Simulation summary

monoclinic AsTe2 (space group #12) | r2SCAN+rVV10 | ħω_p (intraband, unscreened): 4.08 eV | lowest principal unscreened plasma frequency: 2.90 eV | opaque-surface solar absorptance α_sol: 42 % | T_lum (film thickness 10 nm): 12 % | ⟨ε_2^inter⟩ (800–2500 nm): 16
hexagonal Pu(BF4)3 (space group #176) | DFT (r2SCAN) | local magnetic moment on Pu: 4.52 Bohr magnetons
rhombohedral Y5Ti3N8 (space group #166) | PET-MAD-S 1.6 (machine-learned potential) | volume per atom: 12.6 A^3/atom
monoclinic MgNiP4O12 (space group #15) | r2SCAN+U | E(VB) − E(VB−1) in the spin channel of the valence-band maximum: 0.02 eV
tetragonal MoRh6Zn (space group #123) | DFT (r2SCAN) | abs. cross section per particle volume (small sphere in water, 400–700 nm): 6.5 μm²/μm³ | abs. cross section per particle volume (small sphere in water, 700–1350 nm): 2.4 μm²/μm³
monoclinic Fr2Rb2CuO2 (space group #12) | r2SCAN+rVV10 | volume per atom: 38.7 A^3/atom
tetragonal Ti4BBi2 (space group #140) | DFT (r2SCAN) | magnetic moment per atom: 0.00 μB/atom
TiSi (110) on a CaS (100) substrate | r2SCAN+rVV10 (remark: this method failed a lab check: work of separation) | ideal work of separation (W_sep): 0.895 J m⁻²
monoclinic K3GdV2O8 (space group #11) | DFT (r2SCAN) | Gd-site V_zz: -17.9 ×10²¹ V/m² | Gd-site field-gradient asymmetry parameter: 0.15 | modulus of the gadolinium nuclear quadrupole coupling e²Qq/h: 551 MHz | highest Gd NQR frequency: 277 MHz
quartz-type gallium arsenate | vdW-DF-cx | isotropic modulus of rigidity: 21.6 GPa | Young's modulus (isotropic average): 53.7 GPa | isotropic Poisson's ratio: 0.241 | c11: 50.9 GPa | c12: 19.1 GPa | c13: 21.8 GPa [expt.: C11 59.3 GPa (by Brillouin spectroscopy, on a single crystal), C12 21.1 GPa (single crystal, Brillouin spectroscopy)]
chalcopyrite CdSnAs2 (space group I-42d) | vdW-DF3-opt2 | isotropic modulus of rigidity: 22.7 GPa | Young's modulus (isotropic average): 59.2 GPa | isotropic Poisson's ratio: 0.305 | c11: 70.2 GPa | c12: 41.1 GPa | c13: 41.2 GPa [expt.: Young's modulus 75 GPa]
monoclinic Mg2SnCdSe4 (space group #12) | DFT (LDA) | volume per atom: 22.1 A^3/atom
barringerite (diiron phosphide) | DFT (r2SCAN) | ε′(633 nm): 2.1 | imaginary relative permittivity (2nk) at 633 nm: 25
orthorhombic Y3ScP4 (space group #65) | DFT (r2SCAN) | ħω_p (intraband, unscreened): 1.89 eV | position of the lowest plasmon resonance: 0.51 eV | transparency bandwidth above the plasmon resonance: 0.28 eV | opaque-surface solar absorptance α_sol: 62 % | T_lum (film thickness 10 nm): 38 % | hyperbolic spectral bandwidth Δ(ħω): 0.00 eV
cubic La6Al2O (space group #225), -0.75% uniaxial strain along [110] | MACE-MPA-0 (machine-learned potential) | lowest zone-center optical phonon frequency (negative if imaginary): 18.30 cm⁻¹
hexagonal Sc6PtAs2 (space group #189) | DFT (r2SCAN) | As-site V_zz: 0.13 ×10²¹ V/m² | As-site field-gradient asymmetry parameter: 0.00 | modulus of the arsenic nuclear quadrupole coupling e²Qq/h: 1.01 MHz | highest As NQR frequency: 0.507 MHz